Calculated properties

When monoclinic Ti₂SrBaO₆ (#6) (+1.6% (100) biaxial strain) is calculated with DFT (PBEsol), the lattice constant a is 3.898 angstrom, the b is 3.994 angstrom, the cell length c is 8.039 angstrom, the ρ is 5.529 g/cm^3, the mean NN distance is 2.073 angstrom and the minimum first-shell distance around Ti is 1.824 angstrom.
We ran DFT (PBE) on tetragonal Al₃Co₂Li₅ (#123) and found that its ρ is 2.54 g/cm^3, its energy relative to competing phases is 30 meV atom⁻¹, its cohesive energy is 3.10 eV atom⁻¹ and its N(EF) is 0.49 per eV per atom.
When Ba2InVO6 (P4/mmm) (on the lattice of Ba2InNbO6) is calculated with DFT-LDA, the mean density of states in a window of roughly ±0.2 eV centred on EF is 0.108 states/eV per atom.
We ran r2SCAN+rVV10 on tetragonal PbS₂ (#140) and found that its average volume per atom is 23.4 Å³ per atom.
We ran DFT (PBEsol) on BiScAl2O6 (R3) and found that its orientationally averaged effective hole mass (harmonic average) is 1.492 m0.
When monoclinic PNH₃Cl₃ (#8) is calculated with DFT (r2SCAN), the ΔEf is -0.58 eV atom⁻¹.
When hexagonal VLiO₂ (#187) (non-spin-polarized) is calculated with DFT (r2SCAN), the ΔEf is -2.54 eV atom⁻¹.
When NiBeB (Cmcm) is calculated with DFT (r2SCAN), the modulus of rigidity is 116 GPa and the Young's modulus is 291 GPa.
When Zr3W (Pm-3n) is calculated with DFT (PBE), the ΔEf is 0.22 eV atom⁻¹.
We ran DFT (r2SCAN) on monoclinic Be₅HgTe₆ (#8) and found that its me* is 0.36 m0.
Experimentally, V2CoO6 (C2/m) has an ordered moment of 4.77 μB (for Co, including a large orbital part, at 4 K, by neutron diffraction, on a powder) and a saturation moment per atom of 0.5 μB (powder, in a saturating field, 2 K, SQUID-VSM). When monoclinic V₂CoO₆ is calculated with r2SCAN+U, the highest magnetic moment on any atom is 2.57 μ_B, the volume magnetization μ0M is 0.00 T and the magnetic energy difference ΔE = E_other − EFM (lowest-energy other order) is -1 meV per magnetic atom.
When monoclinic NiCoO₅P (#15) is calculated with r2SCAN+rVV10, the highest magnetic moment on any atom is 1.63 μ_B and the volume magnetization μ0M is 0.00 T.
When the cubic PdSr (111) surface (#221) is calculated with DFT (PBE), the specific surface energy is 0.73 J m⁻².
When cubic SnAuNa₂ (#216) is calculated with DFT (PBEsol), the ρ is 7.157 g/cm^3, the mean NN distance is 3.009 angstrom, the lattice constant a is 6.950 angstrom and the Na-site bond length averaged over the 8 nearest neighbours is 3.009 angstrom.
We ran DFT (PBEsol) on tetragonal InGaN₂ (#115) (remark: doubtful: the gap is so narrow that the bands may be inverted) and found that its orientationally averaged effective hole mass (harmonic average) is 0.109 m0.
We ran GW (G0W0 from PBE) on orthorhombic NbAlO₄ (#65) (+3% axial strain in the [001] direction) and found that its calculated minimum direct band gap is 3.164 eV.